First-principles data

crystal  symmetry  case  theory  remark  result  observed
CoNiAs  P-62m  (10-10) surface, 15.6 Å film  AM05  doubtful: it includes the strain energy of another functional's geometry  surface energy 1.74 J/m2  -
K2PbSnBi2  P3m1  -  TASK  -  mean electron effective mass 0.20 m_e  -
Ag5InGa2  Immm  -  r2SCAN  -  unscreened plasma energy of free electrons 7.10 eV; least unscreened plasma energy over polarisations 6.95 eV; lowest plasmon 10.24 eV; plasmonic quality −ε1/ε2 at 633 nm 1.5; sunlight absorbed by an opaque piece 19 %; daylight through a 10 nm film 22 %  -
InGa2Sb2As  Imm2  -  r2SCAN  -  lowest optical phonon at the zone centre (negative if imaginary) 57.21 cm⁻¹; mean lattice thermal conductivity at 300 K 16.76 W/(m K); mean lattice thermal conductivity at 300 K with a single isotope of each element 16.94 W/(m K)  -
Ti2AgC  R-3m  -  r2SCAN  -  field gradient Vzz (C) 0.18 ×10²¹ V/m²; field gradient's asymmetry (C) 0.00  -
La6GeTe3S2  C2/m  -  PBEsol  -  calculated band gap 0.00 eV  -
Zr2SiAsTe2  P-4m2  +1.5% equibiaxial strain in (001)  r2SCAN+D3(BJ)  -  volume 23.4 Å³/atom  -
lead metastannate  R-3  -  PBEsol  -  calculated smallest direct gap 3.005 eV  PbSnO3 (Fd-3m): band gap 2.8 eV (powder, UV-vis diffuse reflectance)
WSSe on PdS2  -  -  r2SCAN+rVV10  -  binding energy 16.7 meV/Å²; spacing 3.33 Å; interface dipole -0.0252 eV  -
BaFe(PO4)2  C2/m  -  r2SCAN+U  -  nearest neighbours (P–O) 1.52 Å; nearest neighbours (Fe–O) 1.90 Å; nearest neighbours (Ba–O) 2.78 Å  -
InAsS3  Pnma  Mg on the In site (Mg_In)  r2SCAN+rVV10 with HSE06 band edges  -  transition level above valence band (+1/-1) 0.66 eV; transition level below conduction band (+1/-1) 1.00 eV  -
Al4(P2S6)3  C2  -  r2SCAN+rVV10  -  nearest neighbours (P–S) 2.00 Å; nearest neighbours (Al–S) 2.42 Å  -